Computed values

H2I3 (Fdd2) | r2SCAN+rVV10 | plasma frequency: 5.57 eV | rms Fermi velocity: 8.56 ×10⁵ m/s | resistivity times mean free path: 19.0 ×10⁻¹⁶ Ω m² | lowest plasma frequency: 1.49 eV | highest plasma frequency: 9.40 eV | resistivity times mean free path along best axis: 7.70 ×10⁻¹⁶ Ω m²
Gd4Po3S4 (C2/m) | r2SCAN+rVV10 | sizes of spin moments (with spin-orbit coupling, Gd): 6.94 μB
ZrCl3 (P6_3/mcm) | vdW-DF3-opt2 | volume: 26 Å³ per atom; vs lab value: ZrCl3 (C2/m): volume 40.84 Å³/atom (diffraction)
Sb4O5F2 (P2_1), 121Sb Mössbauer resonance | r2SCAN+rVV10 | mean isomer shift against InSb: -4.29 mm/s
RbH5P2O8 (C2/c) | r2SCAN | electron density of states mass: 0.52 m_e | effective density of conduction states at 300 K: 9.3e+18 per cm³ | distance to the next conduction band: 1.63 eV | hole mass: 25 m_e | hole density of states mass: 25 m_e | effective density of valence states at 300 K: 3.2e+21 per cm³
ThNBr (P4/nmm), conduction-band electrons | HSE06 + SOC | Seebeck coefficient at 600 K (doping 1e+18 per cm³): -519 μV/K | Seebeck coefficient at 600 K (doping 1e+19 per cm³): -323 μV/K | Seebeck coefficient at 600 K (doping 1e+20 per cm³): -145 μV/K
Ca3RuGa3 (C2/m) | r2SCAN | mean Bader basin volume (Ca): 15.6 Å³ | mean Bader basin volume (Ru): 26.3 Å³ | mean Bader basin volume (Ga): 30.4 Å³
Li3AlMo2O6(AsO4)2 (P-1) | r2SCAN | electron Frohlich coupling: 6.38 | hole Frohlich coupling: 7.44 | mean longitudinal polar phonon: 67 meV
ScTiSb (P4/nmm) | r2SCAN | largest spin moment within a sphere: 0.67 μB
FeCo6Ga (P-6m2) | r2SCAN + SOC | magnetic anisotropy constant: 1.68 MJ/m³ | magnetic anisotropy energy: 0.13 meV per magnetic atom | magnetic anisotropy field: 2.5 T | magnetic hardness parameter: 0.85 | bound on the energy product: 581 kJ/m³ | spin magnetisation: 1.71 T
Li2AgAsI6 (R3) | r2SCAN+rVV10 | electrons per atom (filled shells, Ag 4d): 9.9 | band centre from the valence band top (filled shells, Ag 4d): -2.99 eV | electrons per atom (filled shells, As 4s): 2.0 | band centre from the valence band top (filled shells, As 4s): -10.35 eV | electrons per atom (filled shells, As 4p): 2.7 | electrons per atom (filled shells, I 5p): 5.4
C9H12OS5 (P-1) | r2SCAN+rVV10 | hole mass (at 20° from [1−10]): 2.3 m_e | hole mass (at 8° from [11−1]): 4.7 m_e | hole mass (at 17° from [111]): 13 m_e
TaWIr3Co3 (Amm2), at 10 GPa | r2SCAN | density of states within about 0.2 eV of the Fermi level: 0.356 states/eV per atom | spin polarisation near the Fermi level: -10.04 % | largest spin moment on one atom: 1.224 μB
CuAl2CrTi2S8 (Cm) | r2SCAN | elastic constant (C44): 40.1 GPa | elastic constant (C55): 43.7 GPa | elastic constant (C66): 46.7 GPa | elastic constant (C15): -7.8 GPa | elastic constant (C25): 8.4 GPa | elastic constant (C35): 0.7 GPa
Ca2GaBi2 (Cmc21) | r2SCAN+rVV10 | nearest neighbours (Ga–Bi): 2.86 Å | nearest neighbours (Ca–Bi): 3.19 Å | nearest neighbours (Ca–Ga): 3.23 Å
Mg2MoO4 (P4_122), for T = 300 K | r2SCAN+U | lattice thermal conductivity (a): 15 W/(m K) | lattice thermal conductivity (b): 15 W/(m K) | lattice thermal conductivity (c): 14 W/(m K)